Calculations on Hf2WSb (P4/mmm) with r²SCAN yield a bulk resistivity at room temperature of 33.6 micro-ohm cm.
Calculations on C₂₃H₁₆ (#2) with r2SCAN+rVV10 yield a shortest C–H bond length of 1.08 angstrom and a dNN(C–C) of 1.36 angstrom.
With HSE06, we obtain for Fr₂WF₇ (#15) a theoretical energy band gap of 2.17 eV.
Calculations on Cu₂CdGeTe₂S₂ (#5) with r²SCAN yield an energy spacing of the two uppermost valence bands of 0.04 eV.
With r2SCAN+rVV10, we obtain for SrRhSb₂ (#63) a bulk resistivity times mean free path along the axis where the product is largest of 43.0 ×10⁻¹⁶ Ω m².
With r2SCAN+U, we obtain for TlBaPuCl₆ (#9) a shortest Pu–Cl bond length of 2.73 angstrom, a shortest Ba–Cl bond length of 3.07 angstrom and a shortest Tl–Cl bond length of 3.22 angstrom.
Calculations on MgInGa4Se8 (F-43m) with HSE12s yield an average volume per atom of 23.3 Å³ per atom.
Calculations on ScHf₂Rh₂ (#63) with r²SCAN yield a density of states at the Fermi energy of 0.63 per eV per atom.
Calculations on LuBiCl₆ (#5) with r2SCAN+rVV10 yield a shortest Lu–Cl bond length of 2.59 angstrom and a shortest Bi–Cl bond length of 2.72 angstrom.
Calculations on C10H8As3O6Nb (C2) with r2SCAN+D3(BJ)-ATM yield a theoretical lowest direct bandgap of 1.830 eV.
Calculations on Nb₃Ru₅Ni₄ (#47) (-3% biaxial strain in the (100) plane, other dimensions held) with HSE06 yield a theoretical energy band gap of 0.00 eV.
Calculations on PdPt₃Au (#12) with r²SCAN yield an unscreened free-electron (Drude) plasma energy of 5.23 eV, a lowest unscreened intraband plasma energy over electric-field directions of 3.59 eV, a −Re(ε)/Im(ε) at a wavelength of 633 nm of 1.3, a solar absorptivity of the opaque material of 20 %, a T_lum (film thickness 10 nm) of 23 % and a width of the photon-energy range with hyperbolic dispersion of 0.00 eV.
With PBEsol, we obtain for La₂Pd₃Zn₆ (#189) a lowest zone-centre optic mode frequency (negative when imaginary) of 65.12 1/cm.
Calculations on electrons in Ba3SrMg2Si4O14 (Cm) with r2SCAN + SOC yield a (S²σ/τ)_max at T = 300 K of 2.9 ×10¹⁰ W/(m K² s), a (S²σ/τ)_max at T = 600 K of 7.8 ×10¹⁰ W/(m K² s) and a (S²σ/τ)_max at T = 900 K of 14 ×10¹⁰ W/(m K² s).
Calculations on Cs4RbTl3Ni8Cr12O48 (R3) with r2SCAN+U yield an average volume per atom of 14.6 Å³ per atom.
In the lab, CuSn (P63/mmc) shows a volume of 19.33 Å³/atom (diffraction). With LDA, we obtain for CuSn (P6/mmm) an average volume per atom of 18.2 Å³ per atom.
Calculations on In₂CrF₈ (#12) with r2SCAN+U shifted to the HSE06 gap yield a theoretical absorption threshold measured from the band-gap energy of 0.79 eV, a photon energy at which the direct absorption coefficient reaches 10 μm⁻¹ of 7.52 eV, an optical absorption coefficient for vertical transitions at a wavelength of 589 nm of 0.26 per μm and an ideal solar cell efficiency for a 0.5 μm thick absorber with direct absorption only of 10.3 %.
Calculations on PbAu2SiS4 (I222) with r²SCAN yield an electron effective mass of 0.53 m_e.
Calculations on non-crystalline Sc–Al–Hf–O (13.6 at.% Sc, 13.2 at.% Al, 11 at.% Hf and 62.2 at.% O) with r2SCAN with HSE06's shift (remark: a learned potential made the glass) yield a theoretical Tauc optical gap of 5.69 eV and a refractive index at a wavelength of 633 nm of 1.965.
Calculations on a ZrRh₃ (100) (Pm3̄m)/HfO₂ (001) (P4₂/nmc) stack with r2SCAN+rVV10 (remark: this method failed a lab check: work of separation) yield a separation work of 2.24 J/m².
Calculations on positive charge carriers (holes) in MgZnSeS (#160) with r2SCAN + SOC yield a Seebeck coefficient (1e+18 cm⁻³ doping, 900 K) of 668 μV/K, a Seebeck coefficient (1e+19 cm⁻³ doping, 900 K) of 470 μV/K, a Seebeck coefficient (1e+20 cm⁻³ doping, 900 K) of 280 μV/K and a Seebeck coefficient (1e+21 cm⁻³ doping, 900 K) of 128 μV/K.
Calculations on Ti₃TaIr₂O (#227) with r²SCAN yield a modulus of elasticity in shear of 92 GPa and a Young's modulus E of 245 GPa.
Calculations on Ba2PdBi2 (C2/m) with r2SCAN+rVV10 yield an enthalpy of formation of -0.91 eV atom⁻¹.
With r2SCAN with HSE06 band edges, we obtain for the Cuᵢ defect in bromellite (beryllium oxide) (in the growth that favours it most) (remark: further charges may be stable) a charge-state +2 formation energy (EF at the VB maximum) of 1.27 eV, a charge-state 0 formation energy (EF at the VB maximum) of 11.27 eV and a charge-state -1 formation energy (EF at the VB maximum) of 18.61 eV.
With r2SCAN+rVV10, we obtain for SbSe₂ (#12) an average Bader volume per Sb atom of 24.1 Å³ and an average Bader volume per Se atom of 30.5 Å³.
Calculations on Pb₄SSe₂Te (#123) (+0.5% biaxial strain in the (001) plane) with PBEsol (remark: without LO-TO splitting) yield a highest phonon wavenumber at q = 0 (without LO–TO splitting) of 183 1/cm.
With r²SCAN, we obtain for Zn₂PtO₄ (#95) an ε_inf of 5.50, an ε0 − ε∞ of 5.03, a n of 2.35, a double refraction of 0.031, a normal-incidence reflectivity from ε∞ of 0.162 and an αel of 11.2 Å³ per formula unit.
With HSE06+BSE, we obtain for α-carbon tetrafluoride an exciton binding energy (lowest direct state) of 3.543 eV, an excitation energy of the lowest-lying bright excitonic state of 9.520 eV and a n at 589 nm including e–h interaction of 1.326.
Calculations on Sc8Fe2In (Imm2) with r²SCAN yield a density of states at the Fermi energy of 0.79 per eV per atom.
Calculations on InGeP (#156) with PET-OMat-S (machine-learned potential) yield an enthalpy of formation of -0.13 eV atom⁻¹.
Calculations on Cs₂NaAcI₆ (#225) with r2SCAN+rVV10 yield a density of states effective mass for electrons of 2.3 m_e, an effective density of states in the conduction band at 300 K of 8.6e+19 cm^-3, an energy separation to the next conduction band of 0.00 eV, a hole effective mass mp* of 1.4 m_e, a density of states effective mass of holes of 5.8 m_e and a valence-band effective DOS at 300 K of 3.5e+20 cm^-3.
Calculations on PbSe (110) (Fm3̄m) covered by Mg₂PN₃ (100) (Cmc2₁) with r2SCAN+rVV10 with HSE06 band edges yield a valence band discontinuity ΔEv (positive if higher in the film) of -0.88 eV.